Experimentally, LiCoO2 (R-3m) has a formation enthalpy of -678.1 kJ/mol (powder, 298 K, high-temperature oxide melt drop solution calorimetry).
Task: estimate the r2SCAN meta-GGA result for layered LiCoO2 (space group R-3m).
Answer: E_f -1.75 eV per atom

Task: estimate the DFT (PBEsol) result for Rb2LiSb (space group Cmcm).
Answer: E_f -0.46 eV per atom

Q: What does r2SCAN meta-GGA give for Ti4ZnN2S (space group #187)?
A: The E_f is -1.44 eV per atom.

Q: What does r2SCAN meta-GGA give for Ce2Se2BrCl (space group P-4m2) (1 + 1 superlattice)?
A: The E_f is -2.21 eV per atom.

Q: What does r2SCAN meta-GGA give for MgBa2As2 (space group #36)?
A: The E_f is -1.27 eV per atom.

Q: What does MACE-MPA-0 (machine-learned potential) give for Mg4CdZnS6 (space group P2/m)?
A: The E_f is -1.10 eV per atom.

Task: estimate the MACE-MPA-0 (machine-learned potential) result for Zn2Cd2SeTe3 (space group #156).
Answer: E_f -0.49 eV per atom

Q: What does HSE06 hybrid DFT give for Al2Ru3CoNb4 (space group #5)?
A: The E_f is -0.24 eV per atom.

Task: estimate the r2SCAN meta-GGA result for Tl5Pu4Li (space group #123).
Answer: E_f -0.28 eV per atom

Q: What does r2SCAN meta-GGA give for Pt5NiCo3 (space group #107)?
A: The E_f is -0.14 eV per atom.

Task: estimate the r2SCAN+rVV10 result for Sc3Hf2N5 (space group I4/mmm).
Answer: E_f -2.22 eV per atom

Q: What does r2SCAN meta-GGA give for SrRa3Si2O8 (space group #164)?
A: The E_f is -3.18 eV per atom.